Simulation summary

1. orthorhombic ordered Sr0.5Ca0.5CO3 [Pmc21], Cl-on-O substitution, 2b (0.5, 0.15, 0.88): r2SCAN with HSE06 band edges (remark: further charges may be stable) no-phonon line energy for hole trapping by the defect in charge state 0 3.70 eV, E_rel (h⁺ capture at q = 0) 2.57 eV, average vibrational quantum for hole capture by a center of charge 0 73 meV, lower-bound estimate of the Huang–Rhys parameter S for hole trapping in charge state 0 35.0, classical activation barrier to radiationless hole capture at a centre of charge 0 0.12 eV, luminescence peak if a centre of charge 0 captures a hole radiatively 1.13 eV
2. hexagonal Y6Ca2BaO12 [P-6]: r2SCAN shifted to the HSE06 gap refractive index in the long-wavelength limit 1.92, high-frequency dielectric constant 3.70, refractive index at 589 nm 1.95, optical birefringence (λ → ∞) 0.024, optical anisotropy Δn (589 nm) 0.026, Abbe coefficient 43
3. cubic Zn3As2 [Ia-3], temperature: 300: Boltzmann equation in PET-MAD, on a structure that the potential relaxed and DFT didn't MLIP-BTE average phonon linewidth normalized by frequency at room temperature 30.33 %
4. orthorhombic Ta2CaLiO6F [Imma]: DFT (r2SCAN) cell volume per atom 12.6 Å3/atom
5. monoclinic MgP2O6 [C2/c], conduction electrons: HSE06+SOC thermopower S with 1e+18 carriers/cm³ at 600 K -495 uV/K, thermopower S with 1e+19 carriers/cm³ at 600 K -300 uV/K, thermopower S with 1e+20 carriers/cm³ at 600 K -125 uV/K
6. cubic Y3RbF10 [Fm-3m]: DFT (r2SCAN) Fröhlich polaron constant α of conduction electrons 5.53, hole Fröhlich coupling constant 14.9, mean energy of the longitudinal polar phonons 52 meV
7. monoclinic RuSbS [P21/c], p-type carriers: HSE06+SOC thermopower S with 1e+18 carriers/cm³ at 900 K 729 uV/K, thermopower S with 1e+19 carriers/cm³ at 900 K 532 uV/K, thermopower S with 1e+20 carriers/cm³ at 900 K 338 uV/K, thermopower S with 1e+21 carriers/cm³ at 900 K 165 uV/K
8. monoclinic Bi2AsSe2 [C2/m], at 2 GPa: r2SCAN+D4 (remark: doubtful: the gap is so narrow that the bands may be crossed or inverted) calculated minimum direct band gap 0.262 eV
9. orthorhombic ZrGe [Cmcm], biaxially strained by -1.5% in the (001) plane: hybrid DFT (HSE06) calculated band gap 0.00 eV [experiment: unstrained ZrGe (Pnma): band gap = 0 eV (metallic, no gap)]
10. orthorhombic HgCa2NaF8 [Pmmm]: DFT (r2SCAN) ΔEf -3.01 eV per atom
11. tetragonal Hf2Ba3Se7 [I4/mmm]: r2SCAN+SOC (remark: The undoped crystal's own electrons and holes change the coefficient by 10 μV/K or more up to 10¹⁸ per cm³ at 600 K and up to 10¹⁹ at 900 K, and the second set's often at heavier doping and lower temperature too. Those values, of which some even have their sign reversed, hang on the gap, and on giving electrons and holes the same relaxation time. r2SCAN usually makes a gap too narrow. HSE06 gives these bands a gap of 0.94 eV) intrinsic a-axis conductivity per unit relaxation time (σa/τ) at room temperature 3.1e-05 ×10¹⁸ per Ω m s, intrinsic a-axis conductivity per unit relaxation time (σa/τ) at T = 600 K 0.035 ×10¹⁸ per Ω m s, intrinsic a-axis conductivity per unit relaxation time (σa/τ) at T = 900 K 0.47 ×10¹⁸ per Ω m s, σc/τ (undoped, 300 K) 7.2e-06 ×10¹⁸ per Ω m s, σc/τ (undoped, 600 K) 0.0036 ×10¹⁸ per Ω m s, σc/τ (undoped, 900 K) 0.030 ×10¹⁸ per Ω m s
12. triclinic HfTe4Cl6 [P-1]: r2SCAN+rVV10 energy above the convex hull 6 meV atom⁻¹, energy of cohesion 3.42 eV per atom, density 4.46 g/cm^3, spin-orbit-corrected formation energy per atom -1.184 eV per atom
13. chalcopyrite MgGeP2: WC median optical transition energy E_med 4.052 eV
14. PbGe4O9 [C2]: DFT (r2SCAN) Fröhlich polaron constant α of conduction electrons 6.38, mean energy of the longitudinal polar phonons 51 meV
15. polar orthorhombic ZrO2(100) on MnS(100): r2SCAN+rVV10 ideal work of separation (W_sep) 1.55 J/m^2, shortest interfacial contact distance 2.02 Å, interface dipole potential step ΔV 0.401 eV
16. orthorhombic AlSc6N7 [Immm]: DFT (r2SCAN) calculated minimum direct band gap 0.836 eV
17. tetragonal Ir4LaGe2 [P42/mnm]: DFT (r2SCAN) C11 275 GPa, C12 187 GPa, C13 136 GPa, C33 373 GPa, C44 72.1 GPa, C66 147 GPa
18. cubic PbRhZrLi [F-43m]: DFT (r2SCAN) density 9.762 g/cm^3, average nearest-neighbour interatomic distance 2.825 Å, a 6.525 Å, average Pb-site bond length (8 nearest neighbors) 2.825 Å
19. tetragonal AlAu2AgSr [I-4m2]: DFT (r2SCAN) Al-site Vzz -1.11 ×10²¹ V/m², aluminum electric field gradient (EFG) asymmetry parameter 0.00, modulus of the aluminum nuclear quadrupole coupling e²Qq/h 3.92 MHz, highest Al NQR frequency 1.18 MHz
20. LaN [Pmmn]: DFT (r2SCAN) slope of Eg versus pressure -57.2 meV/GPa, calculated band gap volume deformation potential 6.90 eV, calculated direct-gap volume deformation potential aV 7.45 eV, incompressibility K 121 GPa [experiment: LaN (rocksalt (B1), Fm-3m): bulk modulus = 135 GPa (powder, 300 K, high-pressure XRD)]
21. hexagonal Ti4InN3 [P63/mmc]: DFT (r2SCAN) shear modulus 143 GPa, Young's modulus 348 GPa
22. tetragonal ScCs2F5 [P4/mmm]: DFT (r2SCAN) cell volume per atom 23.0 Å3/atom
23. cubic Sc4Au3LaO12 [Im-3], p-type carriers: r2SCAN+SOC thermopower S with 1e+18 carriers/cm³ at 600 K 798 uV/K, thermopower S with 1e+19 carriers/cm³ at 600 K 600 uV/K, thermopower S with 1e+20 carriers/cm³ at 600 K 401 uV/K, thermopower S with 1e+21 carriers/cm³ at 600 K 201 uV/K
24. monoclinic C8H8B2F4 [P21/c]: r2SCAN+rVV10 minimum carbon–hydrogen bond distance d_min 1.09 Å, minimum boron–fluorine bond distance d_min 1.33 Å, nearest-neighbour C–C distance 1.39 Å